Computed values

At the LDA level, hexagonal KYbO2 in P6_3/mmc shows a net spin moment of 0.25 μB per atom. Experiment gives KYbO2 (R-3m) a saturation moment per atom of 0.3675 μB (powder, 0.54 K, pulsed-field magnetization).